Calculations on Rb$_2$Ag$_2$ZrSe$_3$S (P1) with r²SCAN+rVV10 yield a formation energy from the elements of -1.1 eV per atom.
Calculations on In5Al2NP6 (Cm) with r²SCAN yield a formation energy from the elements of -0.4 eV per atom.
Calculations on W$_2$NiB$_2$ (P4/mbm) with r²SCAN yield a formation energy from the elements of -0.4 eV per atom.
Calculations on Mg$_5$In$_4$Sn$_2$ (Pbam) with r²SCAN yield a formation energy from the elements of -0.1 eV per atom.
With r²SCAN, we obtain for Y3ONS2 (C2/m) a formation energy from the elements of -2.7 eV per atom.
With r²SCAN, we obtain for Sr$_2$Au$_3$ (Immm) a formation energy from the elements of -0.8 eV per atom.
Calculations on KPbPu$_2$Cl$_8$ (Pmmm) with r²SCAN+rVV10 yield a formation energy from the elements of -2.2 eV per atom.
With r²SCAN, we obtain for KZnBe$_2$F$_8$ (R$\bar{3}$) a formation energy from the elements of -2.9 eV per atom.
Calculations on ordered InTe$_{0.5}$Se$_{0.5}$ (P$\bar{6}$m2) (P$\bar{6}$m2 chemical order, 0% hetero-pairs) with DFT-LDA (remark: doubtful: it includes the strain energy of another functional's geometry) yield a formation energy from the elements of -0.4 eV per atom.
With optB88-vdW, we obtain for Sr2IrCuN2 (Pmmm) a formation energy from the elements of -0.9 eV per atom.
Calculations on NbNi (P4/mmm) with r²SCAN yield a formation energy from the elements of -0.1 eV per atom. In experiments on NbNi (phase not stated), the formation enthalpy is -0.234 eV/atom.
With PET-OMAD-S (machine-learned potential), we obtain for HgZn$_5$S$_5$Se (P3m1) a formation energy from the elements of -0.7 eV per atom.
With GGA-PBEsol, we obtain for VB2 (R-3m) a formation energy from the elements of -0.3 eV per atom. When VB2 (P6/mmm) is measured, the formation enthalpy is -212.1 kJ/mol (298 K, solute-solvent drop calorimetry).
With r²SCAN, we obtain for Mo2Ga4Al3 (C2/m) a formation energy from the elements of -0.2 eV per atom.
Calculations on Zr$_3$Fe$_7$B$_2$ (R$\bar{3}$m) with r²SCAN yield a formation energy from the elements of -0.3 eV per atom.
Calculations on A-site-ordered perovskite TmCu3Mn4O12 with r²SCAN+U yield a formation energy from the elements of -1.9 eV per atom.